Computed values

Within r²SCAN with spin–orbit coupling, Mn2NiTe4 (C2/m, no. 12) is found to have a magnetic anisotropy constant of 0.65 MJ/m³, a magnetic anisotropy energy of 0.22 meV per magnetic atom, a magnetic anisotropy field of 3.7 T, a magnetic hardness parameter of 2.03, a bound on the energy product of 39 kJ/m³ and a spin magnetisation of 0.44 T.

Re_Mo (site 2 of 2) in alpha-MoNiO4 (substitution level 1/4) was studied in LDA+U, where its calculated widest gap near the Fermi level equals 1.984 eV and its calculated gap between filled and empty levels equals 0.000 eV. Measurements on undoped MoNiO4 (C2/m) find a band gap of 2.0 eV.

δ-NbNi3 was studied in MS-PBEl, where its volume equals 12.0 Å³/atom. Measurements on it find a volume of 12.44 Å³/atom (diffraction).

O6PtSSr (P312, no. 149) was studied in BEEF-vdW, where its formation energy equals -1.31 eV/atom.

A (001) film of Ca4LaSe5 (~15 Å thick ({100} of the parent cubic lattice)) was studied in HSE, where its work function equals 2.50 eV.

ErI6InRb2 (R-3, no. 148) was studied in r²SCAN+rVV10, where its hole mass (in the ab plane) equals 1.3 m_e and its hole mass (along c) equals 1.3 m_e.

amorphous Al75Ti25 oxide was studied in r²SCAN+rVV10 (remark: a learned potential made the glass), where its density equals 3.45 g/cm³.

Within HSE, LiO3RbTi (Cmcm, no. 63) is found to have a calculated least direct gap of 5.21 eV and a calculated band gap with spin-orbit coupling of 5.13 eV.

Within r²SCAN+rVV10, BBiRaS4 (C2/m, no. 12) is found to have a field gradient Vzz (Ra) of 6.20 ×10²¹ V/m², a field gradient's asymmetry (Ra) of 0.03, a field gradient Vzz (Bi) of -50.8 ×10²¹ V/m², a field gradient's asymmetry (Bi) of 0.49, a quadrupole coupling size (Bi) of 518 MHz and a highest NQR line (Bi) of 84.6 MHz.

Within GGA-PBEsol, HfO4V2 (I41/amd, no. 141) is found to have a net magnetic moment of 0.00 μB/atom.

BLiO5Te (Cc, no. 9) was studied in r²SCAN, where its volume equals 9.7 Å³/atom.

Ge2O7S (Pmn21, no. 31) was studied in r²SCAN, where its powder d equals 0.78 pm/V, its largest d with pump and harmonic polarised alike equals 1.13 pm/V and its Miller ratio equals 0.199 pm/V.